Computed values

In experiments on NiO (R-3m), a = 4.18 Å (NaCl type, rhombohedrally distorted) and the density is 6.79 g/cm³ (trigonal, 296 K, X-ray density). We ran DFT (PBEsol) on NiO [R-3m] and found that its a is 2.923 Å, its c-axis length is 7.087 Å, its volumetric mass density is 7.095 g cm⁻³, its average nearest-neighbor distance is 2.060 Å, its shortest Ni–neighbor distance in the first coordination shell is 2.060 Å and its longest Ni bond length in the first coordination shell is 2.060 Å.
We ran DFT (r2SCAN) on Ce4Mn4SiGe3 [I4mm] and found that its a is 5.955 Å, its c-axis length is 12.90 Å, its volumetric mass density is 7.452 g cm⁻³, its average nearest-neighbor distance is 2.545 Å, its shortest Si–neighbor distance in the first coordination shell is 2.373 Å and its longest Si bond length in the first coordination shell is 2.373 Å.
Experimentally, NpTe2 (P4/nmm) has a = 4.424, c = 9.004 Å (ZrSiS type). We ran DFT (PBEsol) on NpTe2 [P4/nmm] and found that its a is 4.359 Å, its c-axis length is 8.613 Å, its volumetric mass density is 9.990 g cm⁻³ and its average nearest-neighbor distance is 3.145 Å.
We ran DFT (r2SCAN) on a substitutional vanadium impurity at the Nb site in NbS [P3m1] (1 in 18) and found that its a is 3.293 Å, its c-axis length is 3.302 Å, its avg. dopant–NN distance (6 neighbors) is 2.471 Å and its relative change in volume per atom is -0.750 %.
We ran DFT (r2SCAN) on a Ga_Al center (next to 8 Ag and 4 Al) in Ag5Al3 [P-4m2] (1 in 12) and found that its a is 3.984 Å, its c-axis length is 8.262 Å, its avg. dopant–NN distance (12 neighbors) is 2.856 Å and its relative change in volume per atom is 0.188 %.
We ran DFT (r2SCAN) on LuPt2Al2 [P4/nmm] (-2% uniaxial strain along [110]) and found that its a is 4.046 Å, its c-axis length is 10.77 Å, its volumetric mass density is 11.67 g cm⁻³, its average nearest-neighbor distance is 2.585 Å, its shortest Al–neighbor distance in the first coordination shell is 2.434 Å and its longest Al bond length in the first coordination shell is 2.529 Å.
As measured, Ba3Ho2P4S16 (Pbcn) has a = 19.088, b = 10.248, c = 12.565 Å (293 K, diffraction, on the paper's own axes). When Ba3Ho2P4S16 [Pbcn] is calculated with revPBE, the a is 19.798 Å, the unit-cell edge length b is 10.594 Å and the c-axis length is 12.962 Å.
We ran DFT (PBEsol) on a Ni_Ir center in CrIr3 [Pm-3m] (16.7% Ni) and found that its a is 3.742 Å, its avg. dopant–NN distance (12 neighbors) is 2.646 Å and its relative change in volume per atom is -2.721 %.
We ran DFT (r2SCAN) on Mo substituting for Zr (next to 12 Cr, 3 Ta and 1 Zr) in Zr3TaCr8 [Cm] (1 in 9) and found that its a is 8.598 Å, its unit-cell edge length b is 4.964 Å, its c-axis length is 8.608 Å, its avg. dopant–NN distance (16 neighbors) is 2.906 Å and its relative change in volume per atom is -1.205 %.
We ran DFT (r2SCAN) on Pd5Bi [Cmme] (+1.5% uniaxial strain along [100]) and found that its a is 5.817 Å, its unit-cell edge length b is 7.812 Å, its c-axis length is 8.675 Å, its volumetric mass density is 12.48 g cm⁻³, its average nearest-neighbor distance is 2.801 Å and its shortest Pd–neighbor distance in the first coordination shell is 2.782 Å.
When ordered V3Al0.5Ga0.5 [P-4m2] (-1.5% biaxial strain in the (001) plane) is calculated with DFT (PBEsol), the a is 4.699 Å, the c-axis length is 9.640 Å, the volumetric mass density is 6.278 g cm⁻³, the average nearest-neighbor distance is 2.390 Å, the shortest V–neighbor distance in the first coordination shell is 2.244 Å and the longest V bond length in the first coordination shell is 2.993 Å.
When Y4Pt3Ga [Pmm2] is calculated with DFT (r2SCAN), the a is 3.817 Å, the unit-cell edge length b is 4.413 Å, the c-axis length is 10.68 Å, the volumetric mass density is 9.326 g cm⁻³, the average nearest-neighbor distance is 2.868 Å and the shortest Ga–neighbor distance in the first coordination shell is 2.755 Å.